Computed values

crystal	space group	system	theory	remark	result	expt.
PtNb2Si2	C2/m, No. 12	-	r2SCAN	-	plasma frequency ω_p 1.99 eV; rms electron group velocity at E_F 3.63 ×10⁵ m/s; interconnect figure of merit ρλ 47.3 ×10⁻¹⁶ Ω m²; lowest Drude plasma frequency 1.71 eV; maximum plasma frequency 2.22 eV; product of resistivity and electron mean free path along the most favourable axis 39.5 ×10⁻¹⁶ Ω m²	-
V3Mg2O8	C2/m, No. 12	-	r²SCAN+U and HSE06	-	maximum polar LO phonon wavenumber 853 1/cm	-
Sn5Se6	C2/m, No. 12	(110)-oriented surface	r²SCAN+rVV10	-	VBM depth below vacuum 4.82 eV	-
Ta5Rh4Pt	P4/mmm	(110) surface, 4.0 Å film	r²SCAN+D3(BJ)+SOC	-	theoretical electronic band gap 0.00 eV	-
Au4La3Ge4	C2/m, No. 12	-	r2SCAN	-	volume-normalized absorption cross section of a small nanosphere in water (400–700 nm) 15 μm²/μm³; volume-normalized absorption cross section of a small nanosphere in water (700–1350 nm) 6.0 μm²/μm³	-
Sn4TiS4Se6	P3m1	-	r²SCAN+D3(BJ)	-	theoretical electronic band gap 0.59 eV	-
Pb2RbF5	Immm, No. 71	-	r2SCAN	-	ΔH_f -2.60 eV per atom	-
RhCaSb2	R3m, No. 160	-	r²SCAN+rVV10	-	mean imaginary dielectric constant ε₂ due to interband transitions at wavelengths of 800 to 2500 nm 18	-
ZrRhAs	F-43m	neutral As-on-Rh antisite, 24-atom cell, from the pure elements	r2SCAN	doubtful: it includes the strain energy of another functional's geometry	formation enthalpy 4.74 eV	-
CaLa2Sn9	P4/mmm	-	r2SCAN	-	volume-normalized absorption cross section of a small nanosphere in water (400–700 nm) 13 μm²/μm³; volume-normalized absorption cross section of a small nanosphere in water (700–1350 nm) 2.3 μm²/μm³	-
Sc4RhPt2Ag	R-3m	-	r2SCAN	-	elastic constant C11 200 GPa; elastic constant C12 104 GPa; elastic constant C13 97.3 GPa; elastic constant C33 198 GPa; elastic constant C44 47.7 GPa; elastic constant C14 -5.7 GPa	-
ZnAgRhLa2	P2_1/m, No. 11	-	r2SCAN	-	bandwidth of hyperbolic dispersion 0.00 eV; mean imaginary dielectric constant ε₂ due to interband transitions at wavelengths of 800 to 2500 nm 45	-
BiSb	R3m, No. 160	-	optB86b-vdW	-	density 8.25 g cm⁻³; total DOS at the Fermi energy 0.04 per eV per atom	BiSb (R-3m): density = 8.392 g/cm³ (284.15 K, specific gravity of Bi-Sb alloy)
GaN	-	N–N defect pair (N(i)–N(i))	HSE06	-	total magnetization for charge state q = +2 0 Bohr magnetons; total magnetization for charge state q = +1 1 Bohr magnetons; total magnetization for charge state q = 0 0 Bohr magnetons	-
BaErCuS3	Cmcm	at 600 K	r2SCAN	-	frequency at 50% cumulative lattice thermal conductivity for 100 nm grains 61 1/cm; frequency at 90% cumulative lattice thermal conductivity for 100 nm grains 119 1/cm	-
RbSrCl3	Pnma	holes	r²SCAN + spin-orbit coupling	The holes are so heavy that they may hop rather than move in bands, which the calculation assumes	Seebeck coefficient S at T = 600 K and doping concentration 1e+18 cm⁻³ 859 μV/K; Seebeck coefficient S at T = 600 K and doping concentration 1e+19 cm⁻³ 661 μV/K; Seebeck coefficient S at T = 600 K and doping concentration 1e+20 cm⁻³ 463 μV/K; Seebeck coefficient S at T = 600 K and doping concentration 1e+21 cm⁻³ 271 μV/K	-
ZnBaO	I4/mmm, No. 139	-	r2SCAN	-	ΔH_f -1.83 eV per atom	-
Ti3NbS6	R-3	-	r2SCAN	-	3d-projected local density of states at the Fermi level per eV per titanium atom 1.00; 4d-projected local density of states at the Fermi level per eV per niobium atom 1.17; 3p-projected local density of states at the Fermi level per eV per sulfur atom 0.089	-
KNbO3/YScO3, pseudomorphic on SrTiO3(001)	-	-	a dielectric-dependent hybrid + spin-orbit coupling	this method failed a lab check: barrier for electrons	ΔE_c (YScO3 relative to KNbO3) 3.781 eV	-
NbTiGe	I4/mmm	on the lattice of NbNiGe	HSE06	-	theoretical electronic band gap 0.00 eV	-
K2WO9P2	C2/c, No. 15	-	r2SCAN	-	effective hole mass along a direction tilted 11° from the normal to the a–b plane 35 m₀	-
MnB2	P6/mmm, No. 191	-	revTPSS	-	ΔH_f -0.38 eV per atom	formation enthalpy = -63.4 kJ/mol (at 298 K, by high-temperature solution calorimetry)
Pt2Ni5Fe	I4/mmm, No. 139	-	r²SCAN + spin-orbit coupling	-	total spin magnetisation (μ₀M_spin) 0.89 T	-
Pt2GaGe	P21/m	-	r2SCAN	-	spectral reflectance R(λ) at 450 nm 54 %; spectral reflectance R(λ) at 550 nm 52 %; spectral reflectance R(λ) at 633 nm 51 %; spectral reflectance R(λ) at 650 nm 51 %	-